Calculations on hexagonal LiIO3 in P63 with DFT-PBEsol yield a mean atomic volume of 13 Å^3/atom. In experiments on LiIO3 (P63), the volume is 13.44 Å³/atom (diffraction).

Calculations on CsLiZrF6 in P6322 with DFT-r2SCAN yield a D_calc of 3.42 g/cc and a cohesive energy per atom of 5.13 eV/atom.

With MACE-MPA-0 (machine-learned potential), we obtain for monoclinic CoCuGeSi in Pm ([010] axis strained uniaxially by -1.6%) a strain energy of 0.469 meV atom⁻¹ and a σ_uniaxial (tensile > 0) of -0.687 GPa.

With DFT-PBEsol, we obtain for fcc Ca in Fm-3m (-3% biaxial strain in the (001) plane) a mean atomic volume of 40 Å^3/atom. Experimentally, unstrained Ca (Fm-3m) has a volume of 43.34 Å³/atom (diffraction).

With DFT-PBEsol, we obtain for gamma TiAl (at a pressure of 8 GPa) a bulk modulus B0 of 150 GPa. When TiAl (γ, P4/mmm) at ambient pressure is measured, the bulk modulus is 110 GPa (298 K).

Calculations on tetragonal HfPtZnGa4 in P4/mmm with DFT-r2SCAN yield a mean atomic volume of 17 Å^3/atom.

With DFT-PBEsol, we obtain for orthorhombic Ca2Pd4GeSb in Pmn21 a ΔEf of -0.8 eV/atom.

With DFT-r2SCAN, we obtain for tetragonal SrAu2Ga2 in P4/nmm a magnetic moment of 0.0 Bohr magnetons per atom.